r²SCAN run on Sc4B [P-6m2] finished: crystal density = 3.14 g/cm^3, decomposition energy (negative if stable) = 13 meV atom⁻¹, cohesive energy = 4.72 eV per atom, density of states at the Fermi level = 0.67 per eV per atom
r2SCAN+rVV10 run on TlRhNpS3 [No. 11] finished: electronic density of states N(E_F) with SO coupling = 0.38 per eV per atom
r²SCAN run on dolomite-type MgSn(BO3)2 finished: electron Fröhlich coupling constant = 2.28, electron polaron binding energy = 181 meV, polaronic electron mass = 1.1 mₑ, Fröhlich polaron coupling constant for holes = 5.35, E_b (hole polaron) = 446 meV, average energy of the polar longitudinal-optic modes = 78 meV
HSE06 run on CeErS3 [No. 11] (remark: 4f levels left out) finished: calculated smallest direct gap = 1.36 eV [measured: CeErS3 (Pnma): band gap 1.3 eV (diffuse reflectance)]
r²SCAN run on ZnInGaSe2S2 [No. 1] finished: stiffness matrix element C45 = 0.1 GPa, stiffness matrix element C46 = 0.0 GPa, stiffness matrix element C56 = 0.1 GPa
r²SCAN run on Ge3O4 [No. 55], (010) facet, terminated by Ge over O and O finished: direction-averaged surface stress (tensile positive) = -0.3 N/m
PBEsol+DMFT at 600 K with a fixed double counting, paramagnetic run on TiTaS6 [No. 2], double counting: fixed, bands: pbesol, kelvin: 600 finished: DMFT gap in the paramagnetic phase = 0.0 eV, DMFT quasiparticle mass enhancement m*/m_b = 1.25, DMFT Sommerfeld coefficient per mole of formula units = 4.8 mJ/(mol K²), max. long-lived local moment m_z (DMFT, PM phase) = 0.24 Bohr magnetons, largest equal-time local moment ⟨m_z²⟩^(1/2) from dynamical mean-field theory (DMFT) = 1.53 Bohr magnetons
r²SCAN run on HfTi2P [No. 63] finished: wavelength of the dip in R(λ) = 520 nm, reflectivity at the dip wavelength = 45 %
r²SCAN run on ZrAlSb2 [No. 38] finished: average QTAIM atomic volume of Zr = 16.0 Å^3, average QTAIM atomic volume of Al = 12.7 Å^3, average QTAIM atomic volume of Sb = 31.6 Å^3
r²SCAN run on U2Co2Sn [No. 127] finished: small-sphere absorption in water over the 400–700 nm range = 12 μm²/μm³, small-sphere absorption in water over the 700–1350 nm range = 4.2 μm²/μm³
r²SCAN run on weberite-type Na2Te2O7 finished: heat of formation = -1.38 eV per atom
GAM run on La2Mo2C3 [No. 12] finished: D(E) averaged from about 0.2 eV below to about 0.2 eV above E_F = 0.502 states/eV per atom
r2SCAN+rVV10 run on MgCdZn2Te4 [No. 82], temperature: 300 finished: r2SCAN BTE lattice thermal conductivity along c at room temperature = 6.46 W m⁻¹ K⁻¹
N12-SX run on HfZrTi2Ni4Ge4 [Pm], +3.38% shear strain between [010] and [001] (remark: doubtful: the k-mesh, or the interpolation on it, may be too coarse) finished: calculated VBM–CBM gap = 0.65 eV
PBEsol run on CoAu3 [Pm-3m] (remark: not the ground state) finished: calculated VBM–CBM gap = 0.00 eV
r²SCAN run on SrBiO2Br [Cmcm] finished: ratio of bulk to shear moduli (K/G) = 1.93, v_l = 3.38 km s⁻¹, transverse wave speed c_T = 1.87 km s⁻¹, mean sound speed = 2.08 km s⁻¹, Debye temperature θ_D = 224 K, glass limit of κ_lat = 0.52 W m⁻¹ K⁻¹